Q: What does r2SCAN give for YAgRbF5 (space group C2/c, no. 15)?
A: The effective mass of electrons along the crystallographic b axis is 0.63 mₑ, the effective electron mass at 2° to the [101] direction is 0.64 mₑ and the effective electron mass at 7° to the [10−1] direction is 0.68 mₑ.

Q: What does r2SCAN give for ZnRu2B (space group Cmcm, no. 63)?
A: The atomic volume is 12 Å^3/atom.

Q: What does WC give for Sc3Ru2Pt (space group Cmmm)?
A: The DOS within ~0.2 eV of EF is 0.447 states/eV per atom.

Task: estimate the r²SCAN+rVV10 result for BiInCa (space group Cmcm, no. 63).
Answer: real part ε1 of the complex permittivity for 633 nm light 22 and ε″(633 nm) 12

Q: What does r2SCAN give for YbCsP2O7 (space group P2_1/c, no. 14)?
A: The b-axis hole mass mh,b is 25 mₑ and the hole mass mh at 8 degrees from [101] is 36 mₑ.

Task: estimate the r²SCAN shifted to the HSE06 gap result for Bi2CaO4 (space group Imma, no. 74).
Answer: a-axis refractive index at 589 nm 2.47, refractive index n along [010] at λ = 589 nm 2.59 and refractive index n in the crystallographic c direction at λ = 589 nm 2.58

Q: What does r2SCAN give for Zn2Cu15Ca2 (space group R-3m, no. 166)?
A: The unscreened free-carrier plasma energy ħω_p is 5.61 eV, the lowest principal unscreened plasma frequency is 5.33 eV, the first (lowest) plasmon energy is 10.66 eV, the localised surface plasmon Q factor (−ε1/ε2) for 633 nm light is 1.3, the fraction of incident sunlight absorbed by an opaque specimen is 22 % and the daylight transmission at 10 nm thickness is 36 %.

Task: estimate the r2SCAN result for Au2AgCu5 (space group Pbam, no. 55).
Answer: reflectance at a wavelength of 450 nm 53 %, reflectance at a wavelength of 550 nm 64 %, reflectance at a wavelength of 633 nm 72 % and reflectance at a wavelength of 650 nm 75 %

Task: estimate the r2SCAN result for AlLa2N3 (space group C2/c, no. 15).
Answer: number of electrons in occupied 2p states per N atom 4.2 and DOS-weighted average of E − E_VBM over occupied N 2p states -1.54 eV

Q: What does r2SCAN give for Ta5InS8 (space group C2/m, no. 12)?
A: The number of electrons in occupied 5s states per In atom is 1.7, the occupied In 5s band center relative to the Fermi level is -4.12 eV, the number of electrons in occupied 5p states per In atom is 1.0, the number of electrons in occupied 5d states per Ta atom is 4.0, the occupied Ta 5d band center relative to the Fermi level is -3.81 eV and the number of electrons in occupied 3p states per S atom is 4.5.

Task: estimate the r2SCAN result for AuLiF4 (space group C2/c, no. 15).
Answer: electronic dielectric constant 2.54, ε0 − ε∞ 2.15, real part of the refractive index 1.59, birefringence Δn 0.093, below-bandgap Fresnel reflectance 0.052 and αel 6.23 Å³ per formula unit

Task: estimate the r²SCAN+rVV10 result for CdY2S4 thiospinel.
Answer: conduction-band density-of-states effective mass 0.27 mₑ, effective density of states at the conduction band edge at 300 K 3.5e+18 cm⁻³, splitting between the lowest and second-lowest conduction bands 1.08 eV, hole mass 1.1 mₑ, hole DOS effective mass 2.7 mₑ and valence-band effective DOS at 300 K 1.1e+20 cm⁻³

Q: What does r2SCAN give for Sn2Pr2O7 pyrochlore?
A: The ρ is 6.90 g cm⁻³ and the E_compound − E_competing phases is -126 meV per atom.

Task: estimate the r2SCAN result for β-TeO3 ((0001) in-plane biaxial strain of +1.2%) (remark: doubtful: two programs disagree under PBEsol).
Answer: computed energy gap 1.9 eV
Measurements on unstrained TeO3 (VF3-type rhombohedral (phase I, beta-TeO3), R-3c) find a band gap of 3.25 eV (powder).

Q: What does rev-vdW-DF2 give for Al2ZnSe4 (space group R-3m, no. 166) (+3% (0001) biaxial strain, out-of-plane dimension fixed)?
A: The CBM effective mass is 0.14 mₑ.

Task: estimate the r2SCAN result for Hf5Nb13Sn8C12 (space group P2/m) (no spin).
Answer: E_f -0.6 eV/atom

Q: What does HSE06+D3(BJ) give for In4SeS5 (space group Cm)?
A: The harmonic average of the effective mass of holes over crystal directions is 1.292 mₑ, the highest Γ-point phonon frequency of the simulation cell is 334.9 cm-1 and the ΔE_mix vs. Cm In2S3 and Cm In2Se3 is 4.680 meV per atom.

Task: estimate the HSE06 with spin–orbit coupling result for electrons in Bi2GeO5 (space group C2/c).
Answer: peak relaxation-time-normalized power factor at 300 K 7.0 ×10¹⁰ W/(m K² s), peak relaxation-time-normalized power factor at 600 K 11 ×10¹⁰ W/(m K² s) and peak relaxation-time-normalized power factor at 900 K 12 ×10¹⁰ W/(m K² s)

Task: estimate the HSE06 with spin–orbit coupling result for hole carriers in Nb6Mg3O11 (space group P-3m1, no. 164).
Answer: peak relaxation-time-normalized power factor at 300 K 10 ×10¹⁰ W/(m K² s), peak relaxation-time-normalized power factor at 600 K 25 ×10¹⁰ W/(m K² s) and peak relaxation-time-normalized power factor at 900 K 35 ×10¹⁰ W/(m K² s)

Task: estimate the r2SCAN result for Sn2Cu4Ti3 (space group P-62m, no. 189).
Answer: stiffness coefficient c11 199 GPa, stiffness coefficient c12 91.9 GPa, stiffness coefficient c13 96.9 GPa, stiffness coefficient c33 189 GPa and stiffness coefficient c44 72.6 GPa

Task: estimate the r²SCAN with HSE06 band edges result for Ti vacancy in SrCaTi2O6 (space group Pmc21).
Answer: number of unpaired electrons in the +2 charge state 0.00, number of unpaired electrons in the +1 charge state 1, number of unpaired electrons in the 0 charge state 0.00 and number of unpaired electrons in the -4 charge state 0.00

Task: estimate the PBEsol result for CdPt2Cr (space group P4/mmm, no. 123).
Answer: B0 188 GPa

Task: estimate the r²SCAN+rVV10 result for AgLaSrSe2S (space group Cmcm, no. 63).
Answer: atomic volume 26 Å^3/atom

Task: estimate the r2SCAN result for ScPaMoO6 (space group P-31c).
Answer: volume magnetization μ0M 0.20 T and spin polarization P at the Fermi energy 100 %

Task: estimate the r2SCAN result for Pb substituting for Ir (site 2 of 2) in TaIr (space group Pmma) (1 in 12).
Answer: energy of substitution 3.1 eV

Q: What does r²SCAN+rVV10 give for TcHBrCl6 (space group P1, no. 1)?
A: The E_above_hull is 32 meV per atom, the atomisation energy per atom is 2.75 eV/atom and the ρ is 2.77 g cm⁻³.

Task: estimate the r²SCAN+rVV10 and PBEsol+U result for Al2MnTe4 (space group I-42m, no. 121).
Answer: largest squared electromechanical coupling factor for thickness-shear vibration 0.2 %, maximum effective transverse piezoelectric coefficient e31,f 0.05 C/m2 and maximum thin-film energy harvesting figure of merit 0 GPa

Q: What does r²SCAN+U give for Ti2OF5 (space group Imm2)?
A: The ρ is 3.05 g cm⁻³.

Q: What does r2SCAN give for Pd3Ni (space group I4/mmm, no. 139)?
A: The unscreened free-carrier plasma energy ħω_p is 5.66 eV, the lowest principal unscreened plasma frequency is 5.41 eV, the first (lowest) plasmon energy is 7.82 eV, the localised surface plasmon Q factor (−ε1/ε2) for 633 nm light is 0.96, the fraction of incident sunlight absorbed by an opaque specimen is 25 % and the daylight transmission at 10 nm thickness is 24 %.

Q: What does r²SCAN+rVV10 give for Ga2ZnGeP4 (space group I-4, no. 82)?
A: The atomic volume is 20 Å^3/atom.

Task: estimate the r2SCAN result for Cr4MnCdSe8 (space group F-43m, no. 216).
Answer: valence-band effective DOS at 300 K 1.1e+20 cm⁻³, E(VB) − E(VB−1) in the spin channel of the valence-band maximum 0.00 eV and absolute energy difference between the majority- and minority-spin VBMs 0.57 eV

Task: estimate the r²SCAN+rVV10 with HSE06 band edges result for Ag2O3 (010) [Fdd2] covered by Al (100) [Fm-3m] (remark: this method failed a lab check: a barrier's change between two metals on one substrate).
Answer: ΦBn 0.244 eV and ΦBp 1.46 eV